DFT results

formula	space group	case	functional	atomic volume [Å3/atom]	lab value
Mn3Fe9C4	P1	-	r²SCAN	9.9	-
RbBa2RuO5	Immm	-	r²SCAN	17.1	-
CoPtZr4	#124	-	r²SCAN	19.3	-
GeInN2Ti4	#187	-	r²SCAN	13.5	-
Ba6BiBr3Se2	#12	-	r²SCAN+rVV10	37.6	-
HfTe	I41md	-	DFT-LDA	22.5	-
AcBiF4O	#156	-	r²SCAN	16.2	-
BrClIInMg	#47	-	BEEF-vdW	32.2	-
Mg3In5Ga3	P-62m	-	r²SCAN	23.0	-
CdCl4KTl	#11	-	r²SCAN+rVV10	29.9	-
Co2GeMn	#225	biaxial ε∥ = +2%, (111) plane	GGA-PBEsol	11.6	-
B16Fe3Ru	#10	-	r²SCAN	7.4	-
C6Si5Ti	#156	-	GFN1-xTB (tight binding)	11.3	-
CuNi2Co	P4/mmm	-	GGA-PBEsol	10.6	-
TiRuO4	I41md	-	r²SCAN+U	10.6	-
cobalt disilicide	#140	-	optB88-vdW	12.3	CoSi2 (Fm-3m): volume 12.87 Å³/atom (diffraction)